Computed values

* NiAs-type palladium monotelluride: PBEsol with the coupling to phonons Sommerfeld coefficient 5.78 mJ/(mol K²) [experiment: Sommerfeld coefficient = 6.3 mJ/(mol K²) (below 10 K, from the heat capacity, on a polycrystal)]